First-principles data

Task: estimate the r2SCAN result for Mn₃O(PO₄)₃ [P2₁/m, #11].
Answer: ΔEf -2.15 eV per atom

Task: estimate the SCAN result for ZnTe [F-43m, #216].
Answer: ΔEf -0.48 eV per atom
Measurements on ZnTe (F-43m) find a formation enthalpy of -119.3 kJ/mol (298 K).

Q: What does r2SCAN+U give for Cu2NiO4 [Fdd2]?
A: The ΔEf is -0.70 eV per atom.

Q: What does r2SCAN give for CaLa₃Rh₄Sn₈ [Cm, #8]?
A: The ΔEf is -0.79 eV per atom.

Q: What does PBEsol give for Y₂Zr₂BiSb [Cmcm, #63]?
A: The ΔEf is -0.77 eV per atom.

Q: What does r2SCAN give for CaPt₃P [P4mm, #99]?
A: The ΔEf is -0.97 eV per atom.

Q: What does r2SCAN+U give for monoclinic NaMnO₂?
A: The ΔEf is -2.05 eV per atom.

Task: estimate the r2SCAN result for HfNiRhPd [Pmmm, #47].
Answer: ΔEf -0.70 eV per atom

Q: What does r2SCAN+SOC give for PtAg₂ [P-3m1, #164] (remark: doubtful: it includes the strain energy of another functional's geometry)?
A: The ΔEf is -0.05 eV per atom.

Task: estimate the LDA result for NaBeP [P-6m2, #187].
Answer: ΔEf -0.45 eV per atom

Q: What does revTPSS give for L12 ZrAl₃ [Pm-3m, #221]?
A: The ΔEf is -0.48 eV per atom.
When ZrAl3 (I4/mmm) is measured, the formation enthalpy is -0.535 eV per atom (at 298 K, by solution calorimetry).

Task: estimate the rMS-RPBEl result for Sc₄As₃S [Cmmm, #65] (remark: doubtful: it includes the strain energy of another functional's geometry).
Answer: ΔEf -1.55 eV per atom

Q: What does r2SCAN give for Ta2CrMn [Fm-3m]?
A: The ΔEf is -0.02 eV per atom.

Q: What does r2SCAN+rVV10 give for C₁₆H₁₄F₃NO₃ [P-1, #2]?
A: The ΔEf is -0.31 eV per atom.

Task: estimate the LDA result for InGa₂NAs₂ [P3m1, #156] (remark: doubtful: it includes the strain energy of another functional's geometry).
Answer: ΔEf -0.09 eV per atom

Q: What does vdW-DF-cx give for InGeTe₃ [R-3, #148]?
A: The ΔEf is -0.16 eV per atom.

Task: estimate the r2SCAN+D3(BJ) result for C₁₆H₂₂Br₆F₂N₂Sn [P-1, #2] (remark: doubtful: the cell isn't fully relaxed).
Answer: ΔEf -0.38 eV per atom

Task: estimate the HSE06 result for Ru₃Al₅ [Cmm2, #35] (remark: doubtful: it includes the strain energy of another functional's geometry).
Answer: ΔEf -0.56 eV per atom

Task: estimate the r2SCAN result for CuInHfSe₂S [Cmcm, #63].
Answer: ΔEf -1.00 eV per atom

Q: What does MACE-MPA-0 (machine-learned potential) give for NaNO₂ [Amm2, #38] (remark: doubtful: it relaxed to a cell whose proportions differ from the given one's by over 8%)?
A: The ΔEf is -0.97 eV per atom.
As measured, NaNO2 (rhombic, Imm2) has a formation enthalpy of -359 kJ/mol (298 K).

Task: estimate the r2SCAN result for Ti10Ga3Sb3 [P-62m].
Answer: ΔEf -0.54 eV per atom

Q: What does r2SCAN give for orthorhombic PbCrO₄?
A: The ΔEf is -1.74 eV per atom.
Experimentally, PbCrO4 (P21/c) has a formation enthalpy of -930.9 kJ/mol (298.15 K).

Task: estimate the r2SCAN result for Ti₁₁CuP₈ [Pbam, #55].
Answer: ΔEf -1.21 eV per atom

Q: What does r2SCAN+rVV10 give for Li₂MgPb [Fm-3m, #225]?
A: The ΔEf is -0.30 eV per atom.